{"formula": "Ruddlesden–Popper O7Sr3Ti2", "sg": "No. 139", "xc": "r2SCANh", "calculated band gap E_g [eV]": 3.21, "experimental value": "band gap 3.14 eV (powder, UV-visible diffuse reflectance)"}
{"formula": "Br2Cl4Rb2Zr", "sg": "No. 12", "case": "(010) surface plane, 14.5 Å thick film", "xc": "HSEsol", "calculated band gap E_g [eV]": 4.47, "experimental value": "bulk Br2Cl4Rb2Zr (alloy, Fm-3m): optical gap 3.78 eV (optical band gap)"}
{"formula": "N2NbZr", "sg": "No. 187", "xc": "HSE06", "calculated band gap E_g [eV]": 0.00}
{"formula": "SnSr4Te5", "sg": "No. 139", "xc": "HSE06", "calculated band gap E_g [eV]": 1.22}
{"formula": "AsBi3Se6", "sg": "No. 160", "case": "-1% (0001) biaxial strain", "xc": "HSE06+D3(BJ)", "calculated band gap E_g [eV]": 0.62}
{"formula": "GaInTe3", "sg": "No. 9", "xc": "r2SCAN+rVV10", "calculated band gap E_g [eV]": 0.96}
{"formula": "O8TiV4", "sg": "No. 12", "case": "at the lattice parameters of Al4TiO8", "xc": "GGA-PBEsol", "calculated band gap E_g [eV]": 0.00}
{"formula": "Cr5Se6Te2", "sg": "No. 12", "xc": "HSE06", "calculated band gap E_g [eV]": 0.00}
{"formula": "SrScSn", "sg": "Pnma", "xc": "r²SCAN", "calculated band gap E_g [eV]": 0.00}
{"formula": "K3Ga3As4", "sg": "Pnna", "xc": "r2SCAN+rVV10", "calculated band gap E_g [eV]": 1.49}
{"formula": "CaNi5Sc4", "sg": "No. 123", "case": "(110) surface plane, 4.5 Å thick film", "xc": "HSE06", "calculated band gap E_g [eV]": 0.00}
{"formula": "1T-SnSe2", "sg": "P-3m1", "xc": "GW (G₀W₀@r2SCAN)", "calculated band gap E_g [eV]": 1.47, "experimental value": "band gap 1.0 eV"}
{"formula": "F6KNaRu", "sg": "No. 163", "xc": "r²SCAN", "calculated band gap E_g [eV]": 0.66}
{"formula": "Pb2HgS2I2", "sg": "C2/m", "xc": "HSE06", "calculated band gap E_g [eV]": 2.85}
{"formula": "C4H4GaI3N2", "sg": "P-1", "case": "+1.6% biaxial strain in the (001) plane", "xc": "HSE12s+SOC", "calculated band gap E_g [eV]": 3.20}
{"formula": "CrTl", "sg": "No. 227", "xc": "HSE06", "calculated band gap E_g [eV]": 0.00}